Calculated properties

At the r²SCAN level, Ta1 W8 Zr1 (space group P-1) (remark: without LO-TO splitting) shows a highest optical phonon frequency at Γ of 275 1/cm.
According to WC, In2 Ti1 Zn1 (space group P4/mmm) (remark: without LO-TO splitting) has a highest optical phonon frequency at Γ of 247 1/cm.
According to optB88-vdW, LaNiBi (space group P63/mmc) (remark: without LO-TO splitting) has a highest optical phonon frequency at Γ of 187 1/cm.
According to SevenNet-l3i5 (machine-learned potential), C3 Ca3 Se1 (space group P-6m2) (-0.75% uniaxial strain along [0001]) (remark: without LO-TO splitting) has a highest optical phonon frequency at Γ of 1754 1/cm.
At the r²SCAN level, Ca1 O4 W1 (space group P2/c) (+0.8% biaxial strain in the (100) plane) (remark: without LO-TO splitting) shows a highest optical phonon frequency at Γ of 910 1/cm. As measured, unstrained Ca1 O4 W1 (scheelite, I41/a) has a highest zone-centre phonon of 912 cm⁻¹ (quoted from earlier observation).
At the r²SCAN level, Ba1 Mg1 O8 S2 (space group R-3) (remark: without LO-TO splitting) shows a highest optical phonon frequency at Γ of 1167 1/cm.
At the HSE level, Au1 Si1 Y1 (space group P63mc) (remark: without LO-TO splitting) shows a highest optical phonon frequency at Γ of 305 1/cm.
At the r²SCAN level, LaNiSn2 (space group Cmcm) (remark: without LO-TO splitting) shows a highest optical phonon frequency at Γ of 237 1/cm.
According to GGA-PBEsol, V2B3 (space group Cmcm) (-1% biaxial strain in the (001) plane) (remark: without LO-TO splitting) has a highest optical phonon frequency at Γ of 968 1/cm.
At the HSE level, Al3 Cr1 (space group I4/mmm) (remark: not the ground state; doubtful; without LO-TO splitting) shows a highest optical phonon frequency at Γ of 328 1/cm.
According to PET-OMat-S (machine-learned potential), Cr1 N4 Nb1 V2 (space group Cmmm) (remark: without LO-TO splitting) has a highest optical phonon frequency at Γ of 595 1/cm.
At the DFT-LDA level, rock-salt LiBr (space group Fm-3m) (remark: without LO-TO splitting) shows a highest optical phonon frequency at Γ of 196 1/cm. In the lab, LiBr (Fm-3m) shows a highest zone-centre phonon of 171 cm⁻¹ (film, 295 K, far-infrared transmission minimum).